{"compound": "cadmium sulfide (0001)/indium interface", "method": "DFT (r2SCAN)", "interfacial energy [J m⁻²]": -0.13}
{"compound": "Li3AmTe3", "space_group": "R-3", "method": "r²SCAN+rVV10", "N(EF) with SOC [per eV per atom]": 0.62}
{"compound": "DyNi4As2", "space_group": "P42/mnm", "method": "DFT (r2SCAN)", "number of electrons in occupied 5d states per Dy atom": 2.5, "number of electrons in occupied 3d states per Ni atom": 8.9, "normalized first moment of the occupied Ni 3d projected density of states about EF [eV]": -1.97, "number of electrons in occupied 4s states per As atom": 1.5, "normalized first moment of the occupied As 4s projected density of states about EF [eV]": -12.50, "number of electrons in occupied 4p states per As atom": 3.8}
{"compound": "Bh CoPt", "space_group": "P-6m2", "method": "DFT (r2SCAN)", "V/N [Å³ per atom]": 13.4, "experimental value": "CoPt (P4/mmm): volume 13.34 Å³/atom (diffraction)"}
{"compound": "a-Zn0.54Ge0.3W0.16O1.62", "method": "r²SCAN+rVV10", "remark": "a learned potential made the glass", "phonon heat capacity Cv(100 K) in the harmonic approximation [J g⁻¹ K⁻¹]": 0.204, "phonon heat capacity Cv(150 K) in the harmonic approximation [J g⁻¹ K⁻¹]": 0.288, "phonon heat capacity Cv(200 K) in the harmonic approximation [J g⁻¹ K⁻¹]": 0.351, "phonon heat capacity Cv(250 K) in the harmonic approximation [J g⁻¹ K⁻¹]": 0.399, "phonon heat capacity Cv(300 K) in the harmonic approximation [J g⁻¹ K⁻¹]": 0.435, "phonon heat capacity Cv(400 K) in the harmonic approximation [J g⁻¹ K⁻¹]": 0.484}
{"compound": "CrAu4", "space_group": "I4/m", "system": "(101) surface, ending in Au over Au and Cr", "method": "DFT (r2SCAN)", "average surface stress (fxx + fyy)/2 (positive in tension) [N/m]": 1.3}
{"compound": "CaFe2O4-type Gd2BaO4", "method": "hybrid DFT (HSE06)", "calculated lowest direct bandgap [eV]": 4.68}
{"compound": "yttrium molybdate", "space_group": "P-42_1m, #113", "system": "F on the O site, at (0.04, 0.81, 0.1), Wyckoff 8f, defect E_form minimized over allowed chemical potentials", "method": "r²SCAN with HSE06 band edges", "formation energy with the Fermi level at midgap [eV]": 0.41}
{"compound": "Sn2Te2Se", "space_group": "Cmc2_1, #36", "method": "DFT (r2SCAN)", "average DOS within approximately ±0.2 eV of the Fermi level [states/eV per atom]": 0.485}
{"compound": "Al2SeO6", "space_group": "Pnnm, #58", "method": "DFT (r2SCAN)", "number of electrons in occupied 3p states per Al atom": 0.7, "Al 3p-band center vs. VBM (occupied states) [eV]": -4.58, "number of electrons in occupied 4p states per Se atom": 1.5, "Se 4p-band center vs. VBM (occupied states) [eV]": -6.90, "number of electrons in occupied 2p states per O atom": 5.0, "O 2p-band center vs. VBM (occupied states) [eV]": -3.13}
{"compound": "Ir2BiBa3O9", "space_group": "C2/c, #15", "method": "DFT (r2SCAN)", "E_above_hull [meV atom⁻¹]": 7, "cohesive energy Ec [eV per atom]": 5.10, "crystallographic density Dx [g/cm³]": 8.45, "formation energy with SOC [eV per atom]": -1.865}
{"compound": "calcium ferrite (CaFe2O4)", "system": "(101) surface", "method": "r²SCAN+U+rVV10", "specific surface energy [J m⁻²]": 1.59}
{"compound": "ZrNi4Zn", "space_group": "F-43m", "method": "DFT (r2SCAN)", "bulk modulus B [GPa]": 188}
{"compound": "SnPt2S6", "space_group": "C2/m, #12", "system": "at T = 600 K", "method": "r²SCAN+rVV10", "phonon thermal conductivity (κph) [W/m-K]": 15, "κ_lat without phonon-isotope scattering [W/m-K]": 16, "lattice thermal conductivity κL for 100 nm grains [W/m-K]": 8.8, "lattice heat diffusivity [mm²/s]": 8.0, "volumetric specific heat at constant volume [MJ/(m³ K)]": 1.94, "Cv-weighted anharmonic phonon linewidth as % of frequency": 1.3}
{"compound": "indium oxide fluoride", "space_group": "Fddd, #70", "method": "DFT (r2SCAN)", "dω/dP of the highest-frequency phonon [cm-1/GPa]": 6.0, "mode Grüneisen parameter γ of the highest optical phonon": 1.54, "minimum mode Grüneisen parameter for frequencies at or above 50 cm-1": -7.4, "bulk modulus of elasticity [GPa]": 158}
{"compound": "(001) Al2Ca3P4 surface", "space_group": "C2/c, #15", "system": "half a layer of Ca termination above Al, from the bulk band edges", "method": "hybrid DFT (HSE06)", "E_vac − E_VBM [eV]": 4.08}
{"compound": "amorphous Si2Ta2O9 on Si3Ge", "method": "DFT (r2SCAN)", "remark": "a learned potential made the glass; this method failed its lab check", "gate dielectric density [g/cm³]": 4.570, "relative permittivity of the insulating film at optical frequencies": 2.940}
{"compound": "VNa4Se4", "space_group": "P4_2/nmc, #137", "method": "r²SCAN+rVV10", "E_f [eV per atom]": -1.14}
{"compound": "HfGe2O6", "space_group": "P4_2/mnm, #136", "method": "r²SCAN+rVV10", "net magnetization [Bohr magnetons per atom]": 0.00}
{"compound": "SrAg2RhF8", "space_group": "P2/m", "method": "DFT (r2SCAN)", "V/N [Å³ per atom]": 14.2}
{"compound": "AgTmTe2", "space_group": "P-42_1m, #113", "system": "p-type transport", "method": "r²SCAN + SOC", "remark": "The undoped crystal's own electrons and holes change the coefficient by 10 μV/K or more up to 10¹⁸ per cm³ at 900 K, and the second set's often at heavier doping and lower temperature too. Those values hang on the gap, and on giving electrons and holes the same relaxation time. r2SCAN usually makes a gap too narrow. In the DFT code and without spin-orbit coupling, HSE06 gives these bands a gap of 1.40 eV", "maximum power factor divided by relaxation time at 300 K [×10¹⁰ W/(m K² s)]": 5.5, "maximum power factor divided by relaxation time at 600 K [×10¹⁰ W/(m K² s)]": 21, "maximum power factor divided by relaxation time at 900 K [×10¹⁰ W/(m K² s)]": 44}
{"compound": "K2SnF4", "space_group": "Fdd2", "method": "DFT (r2SCAN)", "hole effective mass along b [m_0]": 0.60, "mh* along a [m_0]": 1.0, "effective hole mass along the crystallographic c axis [m_0]": 3.1}
{"compound": "Bi6Au2Pt", "space_group": "P-31m, #162", "method": "r²SCAN+rVV10", "N(EF) with SOC [per eV per atom]": 0.41}
{"compound": "pyrochlore dysprosium dititanate", "method": "r²SCAN with the gap of HSE06, with independent particles", "film extinction coefficient at 193 nm": 0.90, "real part of the film's complex refractive index at 193 nm": 1.93}